Y4FeGa6Ge6 (Im-3m) by r2SCAN meta-GGA (remark: metallic, and in good metals electrons carry most of the heat) → bulk modulus divided by modulus of rigidity 2.15, longitudinal sound velocity vL 4.46 km s⁻¹, transverse elastic wave velocity vt 2.39 km s⁻¹, average elastic wave velocity vm 2.67 km s⁻¹, Debye temperature 299 K, minimum lattice thermal conductivity 0.73 W/(m·K)
La2Y3ScTe6 (C2/m) by r2SCAN+rVV10 (remark: metallic, and in good metals electrons carry most of the heat) → bulk modulus divided by modulus of rigidity 2.59, longitudinal sound velocity vL 3.97 km s⁻¹, transverse elastic wave velocity vt 2.00 km s⁻¹, average elastic wave velocity vm 2.25 km s⁻¹, Debye temperature 216 K, minimum lattice thermal conductivity 0.46 W/(m·K)
MnSnWO6 (P-31c) by r2SCAN+U → bulk modulus divided by modulus of rigidity 2.27, longitudinal sound velocity vL 5.37 km s⁻¹, transverse elastic wave velocity vt 2.83 km s⁻¹, average elastic wave velocity vm 3.16 km s⁻¹, Debye temperature 410 K, minimum lattice thermal conductivity 1.2 W/(m·K)
VCu5Zn4 (P4/mmm) by r2SCAN meta-GGA (remark: metallic, and in good metals electrons carry most of the heat) → bulk modulus divided by modulus of rigidity 2.78, longitudinal sound velocity vL 4.91 km s⁻¹, transverse elastic wave velocity vt 2.42 km s⁻¹, average elastic wave velocity vm 2.72 km s⁻¹, Debye temperature 348 K, minimum lattice thermal conductivity 1.0 W/(m·K)
SrB4S7 (Pmn21) by r2SCAN meta-GGA → bulk modulus divided by modulus of rigidity 1.30, longitudinal sound velocity vL 6.86 km s⁻¹, transverse elastic wave velocity vt 4.23 km s⁻¹, average elastic wave velocity vm 4.66 km s⁻¹, Debye temperature 549 K, minimum lattice thermal conductivity 1.3 W/(m·K)
TiPd4Al (C2/m) by r2SCAN meta-GGA (remark: metallic, and in good metals electrons carry most of the heat) → bulk modulus divided by modulus of rigidity 4.14, longitudinal sound velocity vL 4.91 km s⁻¹, transverse elastic wave velocity vt 2.10 km s⁻¹, average elastic wave velocity vm 2.37 km s⁻¹, Debye temperature 287 K, minimum lattice thermal conductivity 0.84 W/(m·K)
Cu4AuZn4 (I4/mmm) by r2SCAN meta-GGA (remark: metallic, and in good metals electrons carry most of the heat) → bulk modulus divided by modulus of rigidity 3.51, longitudinal sound velocity vL 4.32 km s⁻¹, transverse elastic wave velocity vt 1.96 km s⁻¹, average elastic wave velocity vm 2.21 km s⁻¹, Debye temperature 280 K, minimum lattice thermal conductivity 0.83 W/(m·K)
V5Pt4Ga (P4/mmm) by r2SCAN meta-GGA (remark: metallic, and in good metals electrons carry most of the heat) → bulk modulus divided by modulus of rigidity 1.63, longitudinal sound velocity vL 5.27 km s⁻¹, transverse elastic wave velocity vt 3.07 km s⁻¹, average elastic wave velocity vm 3.40 km s⁻¹, Debye temperature 418 K, minimum lattice thermal conductivity 1.1 W/(m·K)
Ti2AgAl3 (R-3m) by r2SCAN meta-GGA (remark: metallic, and in good metals electrons carry most of the heat) → bulk modulus divided by modulus of rigidity 1.47, longitudinal sound velocity vL 6.88 km s⁻¹, transverse elastic wave velocity vt 4.11 km s⁻¹, average elastic wave velocity vm 4.55 km s⁻¹, Debye temperature 535 K, minimum lattice thermal conductivity 1.3 W/(m·K)
CaLa2GeN (P4/mmm) by r2SCAN meta-GGA (remark: metallic, and in good metals electrons carry most of the heat) → bulk modulus divided by modulus of rigidity 1.57, longitudinal sound velocity vL 4.94 km s⁻¹, transverse elastic wave velocity vt 2.90 km s⁻¹, average elastic wave velocity vm 3.21 km s⁻¹, Debye temperature 330 K, minimum lattice thermal conductivity 0.71 W/(m·K)
Sc3HfSi8 (Pmm2) by r2SCAN meta-GGA (remark: metallic, and in good metals electrons carry most of the heat) → bulk modulus divided by modulus of rigidity 1.24, longitudinal sound velocity vL 6.87 km s⁻¹, transverse elastic wave velocity vt 4.29 km s⁻¹, average elastic wave velocity vm 4.72 km s⁻¹, Debye temperature 551 K, minimum lattice thermal conductivity 1.3 W/(m·K)
YMg2Ga6 (P6/mmm) by r2SCAN meta-GGA (remark: metallic, and in good metals electrons carry most of the heat) → bulk modulus divided by modulus of rigidity 2.70, longitudinal sound velocity vL 4.14 km s⁻¹, transverse elastic wave velocity vt 2.06 km s⁻¹, average elastic wave velocity vm 2.32 km s⁻¹, Debye temperature 259 K, minimum lattice thermal conductivity 0.65 W/(m·K)
ZrSnO4 (C2/c) by r2SCAN meta-GGA → bulk modulus divided by modulus of rigidity 2.28, longitudinal sound velocity vL 6.97 km s⁻¹, transverse elastic wave velocity vt 3.67 km s⁻¹, average elastic wave velocity vm 4.10 km s⁻¹, Debye temperature 541 K, minimum lattice thermal conductivity 1.6 W/(m·K)
FeNi4Ga (C2/m) by r2SCAN meta-GGA (remark: metallic, and in good metals electrons carry most of the heat) → bulk modulus divided by modulus of rigidity 2.63, longitudinal sound velocity vL 5.72 km s⁻¹, transverse elastic wave velocity vt 2.87 km s⁻¹, average elastic wave velocity vm 3.22 km s⁻¹, Debye temperature 429 K, minimum lattice thermal conductivity 1.3 W/(m·K)
LuCr4Al8 (I4/mmm) by r2SCAN meta-GGA (remark: metallic, and in good metals electrons carry most of the heat) → bulk modulus divided by modulus of rigidity 1.15, longitudinal sound velocity vL 6.67 km s⁻¹, transverse elastic wave velocity vt 4.24 km s⁻¹, average elastic wave velocity vm 4.66 km s⁻¹, Debye temperature 551 K, minimum lattice thermal conductivity 1.3 W/(m·K)
FeAs4 (C2221) by r2SCAN meta-GGA → bulk modulus divided by modulus of rigidity 1.28, longitudinal sound velocity vL 5.80 km s⁻¹, transverse elastic wave velocity vt 3.59 km s⁻¹, average elastic wave velocity vm 3.96 km s⁻¹, Debye temperature 454 K, minimum lattice thermal conductivity 1.1 W/(m·K)
Hf3NbCo8 (R3m) by r2SCAN meta-GGA (remark: metallic, and in good metals electrons carry most of the heat) → bulk modulus divided by modulus of rigidity 2.18, longitudinal sound velocity vL 5.21 km s⁻¹, transverse elastic wave velocity vt 2.78 km s⁻¹, average elastic wave velocity vm 3.10 km s⁻¹, Debye temperature 388 K, minimum lattice thermal conductivity 1.1 W/(m·K)
YV6Sn6 (P6/mmm) by r2SCAN meta-GGA (remark: metallic, and in good metals electrons carry most of the heat) → bulk modulus divided by modulus of rigidity 1.46, longitudinal sound velocity vL 5.67 km s⁻¹, transverse elastic wave velocity vt 3.39 km s⁻¹, average elastic wave velocity vm 3.75 km s⁻¹, Debye temperature 423 K, minimum lattice thermal conductivity 0.99 W/(m·K); vs measured: Debye temperature 400 K (single crystal, calorimetric, T^3 term of low-temperature heat capacity in 30 kOe)
SrMg2Cu2 (C2/m) by r2SCAN meta-GGA (remark: metallic, and in good metals electrons carry most of the heat) → bulk modulus divided by modulus of rigidity 1.91, longitudinal sound velocity vL 4.25 km s⁻¹, transverse elastic wave velocity vt 2.36 km s⁻¹, average elastic wave velocity vm 2.63 km s⁻¹, Debye temperature 275 K, minimum lattice thermal conductivity 0.62 W/(m·K)
MgVO(AsO4) (P212121) by r2SCAN meta-GGA → bulk modulus divided by modulus of rigidity 1.80, longitudinal sound velocity vL 5.43 km s⁻¹, transverse elastic wave velocity vt 3.07 km s⁻¹, average elastic wave velocity vm 3.41 km s⁻¹, Debye temperature 436 K, minimum lattice thermal conductivity 1.2 W/(m·K)
Cu6TaNbSe8 (F-43m) by r2SCAN meta-GGA → bulk modulus divided by modulus of rigidity 1.54, longitudinal sound velocity vL 3.47 km s⁻¹, transverse elastic wave velocity vt 2.05 km s⁻¹, average elastic wave velocity vm 2.27 km s⁻¹, Debye temperature 238 K, minimum lattice thermal conductivity 0.52 W/(m·K)
Sc4ZrPd (P4/mmm) by r2SCAN meta-GGA (remark: metallic, and in good metals electrons carry most of the heat) → bulk modulus divided by modulus of rigidity 2.09, longitudinal sound velocity vL 5.01 km s⁻¹, transverse elastic wave velocity vt 2.71 km s⁻¹, average elastic wave velocity vm 3.02 km s⁻¹, Debye temperature 320 K, minimum lattice thermal conductivity 0.74 W/(m·K)
C15H10N4 (P-1) by r2SCAN+rVV10 → bulk modulus divided by modulus of rigidity 2.60, longitudinal sound velocity vL 3.43 km s⁻¹, transverse elastic wave velocity vt 1.73 km s⁻¹, average elastic wave velocity vm 1.94 km s⁻¹, Debye temperature 262 K, minimum lattice thermal conductivity 0.79 W/(m·K)
GaAlTe2 (Pnma) by r2SCAN+rVV10 → bulk modulus divided by modulus of rigidity 1.50, longitudinal sound velocity vL 3.30 km s⁻¹, transverse elastic wave velocity vt 1.96 km s⁻¹, average elastic wave velocity vm 2.17 km s⁻¹, Debye temperature 209 K, minimum lattice thermal conductivity 0.42 W/(m·K)
C5H15Cl2NPW (P-1) by r2SCAN+rVV10 → bulk modulus divided by modulus of rigidity 2.19, longitudinal sound velocity vL 2.83 km s⁻¹, transverse elastic wave velocity vt 1.51 km s⁻¹, average elastic wave velocity vm 1.68 km s⁻¹, Debye temperature 228 K, minimum lattice thermal conductivity 0.67 W/(m·K)
YVF7 (P21/c) by r2SCAN+U → bulk modulus divided by modulus of rigidity 1.50, longitudinal sound velocity vL 5.23 km s⁻¹, transverse elastic wave velocity vt 3.11 km s⁻¹, average elastic wave velocity vm 3.44 km s⁻¹, Debye temperature 429 K, minimum lattice thermal conductivity 1.1 W/(m·K)
Ti5Co4Ga (P4/mmm) by r2SCAN meta-GGA (remark: metallic, and in good metals electrons carry most of the heat) → bulk modulus divided by modulus of rigidity 1.91, longitudinal sound velocity vL 6.30 km s⁻¹, transverse elastic wave velocity vt 3.49 km s⁻¹, average elastic wave velocity vm 3.89 km s⁻¹, Debye temperature 483 K, minimum lattice thermal conductivity 1.3 W/(m·K)
C3H7N3O5 (C2/c) by r2SCAN+rVV10 → bulk modulus divided by modulus of rigidity 2.21, longitudinal sound velocity vL 4.79 km s⁻¹, transverse elastic wave velocity vt 2.55 km s⁻¹, average elastic wave velocity vm 2.85 km s⁻¹, Debye temperature 417 K, minimum lattice thermal conductivity 1.3 W/(m·K)
CrNi2B4 (Immm) by r2SCAN meta-GGA (remark: metallic, and in good metals electrons carry most of the heat) → bulk modulus divided by modulus of rigidity 1.69, longitudinal sound velocity vL 8.47 km s⁻¹, transverse elastic wave velocity vt 4.87 km s⁻¹, average elastic wave velocity vm 5.41 km s⁻¹, Debye temperature 811 K, minimum lattice thermal conductivity 2.6 W/(m·K)
MgAl2O4 (R3m) by r2SCAN meta-GGA → bulk modulus divided by modulus of rigidity 1.84, longitudinal sound velocity vL 9.81 km s⁻¹, transverse elastic wave velocity vt 5.51 km s⁻¹, average elastic wave velocity vm 6.13 km s⁻¹, Debye temperature 864 K, minimum lattice thermal conductivity 2.6 W/(m·K); vs measured: MgAl2O4 (Fd-3m): Debye temperature 862 K (300 K, from elastic constants, derived from measured elastic moduli at T); MgAl2O4 (spinel, Fd-3m): longitudinal speed of sound 9.794 km/s (single crystal, 298 K, natural spinel disordered by heat treatment, isotropic average from single-crystal elastic constants, resonant ultrasound), transverse speed of sound 5.471 km/s (single crystal, 298 K, Hill average from single-crystal elastic constants, ultrasonic pulse)
BaZr(PO4)2 (P-3) by r2SCAN meta-GGA → bulk modulus divided by modulus of rigidity 1.08, longitudinal sound velocity vL 4.53 km s⁻¹, transverse elastic wave velocity vt 2.92 km s⁻¹, average elastic wave velocity vm 3.21 km s⁻¹, Debye temperature 390 K, minimum lattice thermal conductivity 0.96 W/(m·K)
Ag5SbO4 (C2/m) by r2SCAN meta-GGA (remark: metallic, and in good metals electrons carry most of the heat) → bulk modulus divided by modulus of rigidity 5.45, longitudinal sound velocity vL 3.90 km s⁻¹, transverse elastic wave velocity vt 1.50 km s⁻¹, average elastic wave velocity vm 1.70 km s⁻¹, Debye temperature 209 K, minimum lattice thermal conductivity 0.65 W/(m·K)